Calculated properties

| crystal | space group | case | method | volume [Å³/atom] | measured |
|---|---|---|---|---|---|
| L10 PdAg | P4/mmm | - | r2SCAN | 16.0 | - |
| MgCNi3 | Pm-3m | +2% biaxial strain in the (001) plane | PET-MAD-S 1.6 (machine-learned potential) | 11.2 | - |
| SmZnTl | P63/mmc, #194 | - | r2SCAN | 23.9 | - |
| C14 TaMn2 | - | - | PBEsol | 12.7 | volume 13.26 Å³/atom (diffraction) |
| Ge3As2Te6 | R-3m, #166 | - | optB86b-vdW | 27.2 | - |
| W3P | I-42m | - | PBE | 14.8 | - |
| K8Sb2S9 | P-3m1 | - | r2SCAN | 38.3 | - |
| VWGe4 | P4/mmm, #123 | - | r2SCAN | 14.8 | - |
| PbS | P42/mmc | - | PET-MAD-S 1.6 (machine-learned potential) | 32.6 | PbS (Fm-3m): volume 25.98 Å³/atom (200 K, diffraction) |
| zinc-blende InP | - | -0.75% axial strain in the [001] direction | PBE+D3 | 26.2 | unstrained InP (F-43m): volume 25.03 Å³/atom (diffraction) |
| Cr2SbO6 | P42/mnm, #136 | - | PBE+U | 10.7 | - |
| YAuGe | P63mc | - | SevenNet-0 (machine-learned potential) | 21.4 | volume 20.52 Å³/atom (diffraction) |
| LuPtAs | F-43m | - | r²SCAN+D4 | 20.2 | - |
| Ti2AlN | P63/mmc | at 5 GPa | PBEsol | 12.5 | - |
| FeBO3 | Pnma, #62 | - | r²SCAN+U | 9.3 | FeBO3 (R-3c): volume 8.95 Å³/atom (diffraction) |
| hawleyite (CdS) | - | +3.6% axial strain in the [111] direction | PBE+D4 | 25.5 | unstrained CdS (F-43m): volume 24.81 Å³/atom (diffraction) |